YbNi2Sn (Fm-3m) by r²SCAN => electron occupation of the 5d subshell per ytterbium atom 2.5, normalized first moment of the occupied Yb 5d projected density of states about E$_{F}$ -3.41 eV, electron occupation of the 4f subshell per ytterbium atom 13.5, normalized first moment of the occupied Yb 4f projected density of states about E$_{F}$ -0.77 eV, electron occupation of the 3d subshell per nickel atom 8.9, normalized first moment of the occupied Ni 3d projected density of states about E$_{F}$ -1.64 eV
Ba16Rh3Au5 (Cm) by r²SCAN => mean Bader atomic volume of barium 46.2 Å³, mean Bader atomic volume of rhodium 43.4 Å³, mean Bader atomic volume of gold 51.1 Å³
MnGa2Se4 (P-42m) by r2SCAN+rVV10 => antiferromagnetic ordering temperature 39 K, mean-field ordering temperature 48 K, θ$_{CW}$ -75 K, spin wave (SW) bandwidth W$_{SW}$ 5.6 meV, speed of the fastest magnons 4.4 km/s, lowest magnon propagation speed 3.2 km/s [experimental value: MnGa2Se4 (I-4): Néel temperature = 6.4 K (from the peak in heat capacity, on a single crystal), Curie-Weiss temperature = -23 K (give or take 2, by magnetic susceptibility, on a powder)]
SiH2Se (Pnna) by r2SCAN+rVV10 => mean Bader atomic volume of silicon 7.1 Å³, mean Bader atomic volume of hydrogen 13.0 Å³, mean Bader atomic volume of selenium 38.8 Å³
AlNaS$_{2}$ (I-42d, No. 122) by r2SCAN+rVV10 => compression modulus 40 GPa
C$_{2}$PS$_{3}$Y$_{6}$ (C2/m, No. 12) by r²SCAN => free-carrier plasma frequency 3.19 eV, v$_{F}$,rms 6.86 ×10⁵ m/s, ρ·λ 33.8 ×10⁻¹⁶ Ω m², ω$_{p}$,min 2.98 eV, largest intraband plasma frequency 3.38 eV, resistivity–mean free path product along the best axis 30.1 ×10⁻¹⁶ Ω m²
PtSnU (F-43m, No. 216) by r²SCAN => crystal density 12.4 g/cm^3
Ga$_{3}$In$_{4}$Sr (P4/mmm, No. 123) by r²SCAN => imaginary dielectric function ε$_{2}$ (interband only) at 0.5 eV 107, imaginary dielectric function ε$_{2}$ (interband only) at 0.75 eV 57, imaginary dielectric function ε$_{2}$ (interband only) at 1 eV 32, imaginary dielectric function ε$_{2}$ (interband only) at 1.25 eV 25, imaginary dielectric function ε$_{2}$ (interband only) at 1.5 eV 22, imaginary dielectric function ε$_{2}$ (interband only) at 2 eV 28
Ga$_{5}$In$_{3}$Sr$_{2}$ (P-4m2, No. 115) by r²SCAN => unscreened Drude ħω_p 4.43 eV, smallest eigenvalue of the unscreened plasma frequency tensor 2.14 eV, lowest plasmon energy 11.94 eV, plasmonic quality factor −ε$_{1}$/ε$_{2}$ at 633 nm 0.10, solar absorptivity of the opaque material 36 %, visible light transmission (VLT) through a 10 nm film 18 %
BBaF$_{3}$O (P2$_{1}$/c, No. 14) by r²SCAN => stiffness coefficient c$_{44}$ 48.7 GPa, stiffness coefficient c$_{55}$ 28.5 GPa, stiffness coefficient c$_{66}$ 38.1 GPa, stiffness coefficient c$_{15}$ -2.8 GPa, stiffness coefficient c$_{25}$ -1.3 GPa, stiffness coefficient c$_{35}$ -9.9 GPa
full-Heusler AuBiSr$_{2}$ by r2SCAN+rVV10 => E above hull 39 meV per atom, energy of cohesion 3.53 eV atom⁻¹, crystal density 7.80 g/cm^3, formation energy with SOC -0.946 eV atom⁻¹
C$_{18}$H$_{10}$Cl$_{2}$N$_{2}$O$_{4}$ (P2$_{1}$/c, No. 14), under 3 GPa pressure by r2SCAN+rVV10 => volume per atom 8.8 Å^3/atom [experimental value: C18H10Cl2N2O4 (P21/c) at ambient pressure: volume = 10.73 Å³/atom (305 K, diffraction)]